Formula & Symmetry & System & Method & Remark & Result & experimental value \\
\hline
BaZrF6 & Cmme & -1.5% biaxial strain in the (001) plane & PBEsol & - & volume 14.7 Å^3/atom & unstrained BaZrF6 (Cmme): volume 15.02 Å³/atom (293 K, diffraction) \\
AuPCl4 & P21/c & - & r2SCAN+rVV10 & - & electric field gradient (EFG) Vzz at phosphorus nuclei -10.0 ×10²¹ V/m²; P quadrupolar asymmetry parameter ηQ 0.06 & - \\
Pb8Zn(BO3)6 & R-3, No. 148 & p-type transport & r2SCAN+SOC & - & S at carrier concentration 1e+18 cm⁻³ and T = 600 K 742 uV/K; S at carrier concentration 1e+19 cm⁻³ and T = 600 K 543 uV/K; S at carrier concentration 1e+20 cm⁻³ and T = 600 K 346 uV/K; S at carrier concentration 1e+21 cm⁻³ and T = 600 K 153 uV/K & - \\
Zr2Ti2N3(100) & C2/m, No. 12 & top layer half a layer of N, then Zr & r2SCAN & - & workfunction 4.83 eV & - \\
Hf2GeP & P63/mmc & - & r2SCAN & - & bulk modulus K 133 GPa & - \\
Nb2Fe3Si & P63/mmc, No. 194 & double counting: fixed, bands: pbesol, kelvin: 600 & PBEsol+DMFT at 600 K with a fixed double counting & - & share of the density of states projected onto magnetic ions at the poorer gap edge in dynamical mean-field theory (0 if there is no gap or a wide band sets it) 0.00 % & - \\
HfZr3In2C2 & P3m1, No. 156 & - & r2SCAN & - & DOS at the Fermi level (SOC included) 0.25 per eV per atom & - \\
P2TeS6 & R3 & - & HSE06 & - & calculated Eg 1.99 eV & - \\
CoIr3Ge2 & P-6m2, No. 187 & - & r2SCAN & - & formation energy from the elements 0.05 eV per atom & - \\
Zr3Ga2 & P4/mbm & - & LDA & doubtful: it includes the strain energy of another functional's geometry & formation energy from the elements -0.58 eV per atom & - \\
Ba6Bi3As & P21/c & - & r2SCAN+rVV10 & - & arsenic 4s occupation number per atom 1.8; occupied As 4s band centre relative to the VBM -8.79 eV; arsenic 4p occupation number per atom 5.0; occupied As 4p band centre relative to the VBM -0.91 eV & - \\
Y2FeCrO6 & P21/c & - & r2SCAN+U & - & G 97.1 GPa; Young's modulus E 251 GPa; Poisson's ratio (μ) 0.29; mass per unit volume 5.70 g/cm3; hydrostatic bulk modulus 199 GPa; A^U 0.08 & - \\
YInS2 & R3m, No. 160 & - & r2SCAN+SOC & - & intrinsic σ/τ at 600 K 0.00013 ×10¹⁸ per Ω m s; intrinsic σ/τ at 900 K 0.0094 ×10¹⁸ per Ω m s & - \\
Mn4Co8SiGe3 & Pm-3m, No. 221 & - & PBEsol & - & net magnetic moment μ 1.25 μB per atom & - \\
Ag3RhF6 & C2/m, No. 12 & - & r2SCAN & - & silver 4d occupation number per atom 9.9; occupied Ag 4d band centre relative to the VBM -1.72 eV; rhodium 4d occupation number per atom 7.1; occupied Rh 4d band centre relative to the VBM -1.95 eV; fluorine 2p occupation number per atom 5.6; occupied F 2p band centre relative to the VBM -4.74 eV & - \\
TlCaTaS4 & P21/m, No. 11 & - & r2SCAN+rVV10 & - & electric field gradient (EFG) Vzz at tantalum nuclei -11.5 ×10²¹ V/m²; Ta quadrupolar asymmetry parameter ηQ 0.55; modulus of the tantalum nuclear quadrupole coupling e²Qq/h 884 MHz; position of the highest-frequency peak in the tantalum NQR spectrum 183 MHz & - \\
Sr2AgAuP2 & P-6m2 & - & HSE06 & - & calculated Eg 0.00 eV & - \\
Dy3Ni6Al2 & Im-3m, No. 229 & - & r2SCAN & - & reflectance at 450 nm 52 %; reflectance at 550 nm 65 %; reflectance at 633 nm 70 %; reflectance at 650 nm 68 % & - \\
Ni0.5Ru0.5Al & Pm-3m & random alloy & r2SCAN & - & volume 12.5 Å^3/atom & - \\
Pm-3m YPt3(111) on R-3m Bi2Te2Se(0001) & - & - & r2SCAN+rVV10 & - & closest atomic contact across the interface 2.62 Å & - \\
Sr2Cu5Si3 & Ibam, No. 72 & - & r2SCAN & - & plasma frequency 3.37 eV; r.m.s. Fermi speed 4.51 ×10⁵ m/s; bulk resistivity × electron mean free path 21.1 ×10⁻¹⁶ Ω m²; minimum plasma energy ħω_p 3.15 eV; maximum plasma energy ħω_p 3.74 eV; ρ0λ along the best axis 17.0 ×10⁻¹⁶ Ω m² & - \\
Na3Ni2OsO6 & C2/m, No. 12 & - & r2SCAN+U & - & size of the spin moment per nickel atom with spin-orbit interaction included 1.66 μB; size of the spin moment per osmium atom with spin-orbit interaction included 1.38 μB & - \\
Hg3Zn5S5Se3 & P3m1, No. 156 & - & Stillinger-Weber (force field) & without LO-TO splitting & highest-frequency Γ mode without LO–TO splitting 449 cm^-1 & - \\
MgB9N & R-3m & interstitial Ga & the study of a defect (r2SCAN, against HSE06's band edges) & - & defect formation energy at mid-gap under the most favorable growth conditions 5.84 eV; midgap interstitial formation energy E_form relative to the elemental phase 5.84 eV & - \\
V4O7F5 & P1, No. 1 & - & r2SCAN+U & - & hole mass mh at 3° off the b-axis 26 m0; hole eff. mass (4° from [10−1]) 45 m0 & - \\
Bi2O2Se & C2/c, No. 15 & F_O & r2SCAN+rVV10 with HSE06 band edges & - & transition level ε(+/0) measured from the VBM 1.61 eV; transition level ε(+/0) measured down from the CBM 0.00 eV & - \\
AgGaSi2P4 & Pc & - & r2SCAN+rVV10 & - & G 52 GPa; Young's modulus E 132 GPa & - \\
ScMnRuSi2 & I-4m2, No. 119 & - & r2SCAN & - & electric field gradient (EFG) Vzz at scandium nuclei -1.88 ×10²¹ V/m²; Sc quadrupolar asymmetry parameter ηQ 0.00; modulus of the scandium nuclear quadrupole coupling e²Qq/h 9.99 MHz; position of the highest-frequency peak in the scandium NQR spectrum 2.14 MHz; electric field gradient (EFG) Vzz at manganese nuclei 3.41 ×10²¹ V/m²; Mn quadrupolar asymmetry parameter ηQ 0.00 & - \\
P42/mnm SnO2(110) on I-42d AgInSe2(101) & - & - & r2SCAN+rVV10 & - & ideal work of separation (W_sep) 1.08 J/m2; closest atomic contact across the interface 2.19 Å; dipole potential step across the interface 0.356 eV & - \\
Cu2Al2Te3Se & C2 & - & r2SCAN+rVV10 & - & m*_DOS (electrons) 0.19 m0; effective density of states in the conduction band at room temperature 2.1e+18 per cm³; ΔE to next CB 0.52 eV; mh* 0.54 m0; mdh* 0.69 m0; valence-band effective DOS at room temperature 1.4e+19 per cm³ & - \\
P21/c XeF4(10-2) on Pnma MoO3(100) & - & - & r2SCAN+rVV10 & - & ideal work of separation (W_sep) 0.158 J/m2; closest atomic contact across the interface 2.65 Å; dipole potential step across the interface -0.0257 eV & - \\
BaAl2As2 & P21/c, No. 14 & - & r2SCAN+rVV10 & - & m*_DOS (electrons) 1.0 m0; effective density of states in the conduction band at room temperature 2.6e+19 per cm³; ΔE to next CB 0.04 eV; mh* 0.75 m0; mdh* 1.7 m0; valence-band effective DOS at room temperature 5.6e+19 per cm³ & - \\